First-principles data

Formula; Space group; experiment; Method; c44 [GPa]; ν_H; v_L (polycrystal) [km s⁻¹]; Transverse sound velocity v_t of the polycrystalline aggregate [km s⁻¹]; Debye temperature Θ_D from the average sound velocity [K]
CuO; No. 131; CuO (C2/c): Poisson's ratio = 0.31 (polycrystal, measured elastic data extrapolated to full density), Debye temperature = 390 K (calorimetric, low-temperature heat capacity); SevenNet-0 (machine-learned potential); 4.17; 0.454; 5.111; 1.491; 226.8
AlHfZn; No. 107; -; PET-OMat-S (machine-learned potential); 74.61; 0.303; 4.187; 2.226; 286.0
LiTaRuSn; F-43m; -; DFT (PBEsol); 106.8; 0.297; 5.088; 2.736; 366.1
V₂CrMn₃; No. 166; -; PET-OMat-S (machine-learned potential); 57.27; 0.369; 6.324; 2.885; 423.0